Computed values

Crystal & Space group & Theory & Remark & Elastic stiffness c44 [GPa] & Poisson's ratio (Hill) & v_L (polycrystal) [km/s] & Transverse wave speed c_T in a polycrystalline solid [km/s] & Debye temperature from elastic constants [K] & measured \\
\hline
Ge3SnTe4 & R-3m & MACE-MPA-0 (machine-learned potential) & - & 47.02 & 0.244 & 3.651 & 2.125 & 230.1 & Ge0.75Sn0.25Te (alloy, R3m): longitudinal speed of sound 3 km/s (resonant ultrasound spectroscopy), transverse speed of sound 1.6 km/s (resonant ultrasound spectroscopy); Ge3SnTe4 (alloy, R3m): Poisson's ratio 0.29 (resonant ultrasound spectroscopy at room temperature) \\
CdZn7Te8 & No. 156 & PET-MAD-S 1.6+D3(BJ) (machine-learned potential) & - & 17.61 & 0.301 & 3.661 & 1.953 & 212.1 & - \\
AgCuZnSiSe4 & No. 82 & PET-OMAD-S (machine-learned potential) & - & 31.76 & 0.345 & 4.212 & 2.050 & 244.3 & - \\
NaBe4Bi3 & No. 166 & SevenNet-l3i5 (machine-learned potential) & doubtful: it relaxed to a cell whose proportions differ from the given one's by over 8% & 8.48 & 0.380 & 2.896 & 1.276 & 154.5 & - \\
Ti3WCu2 & No. 123 & PET-MAD-S 1.6 (machine-learned potential) & - & 62.07 & 0.375 & 4.664 & 2.087 & 285.2 & - \\
LuGaSe2 & No. 166 & PBEsol & - & 38.25 & 0.221 & 3.518 & 2.106 & 239.4 & - \\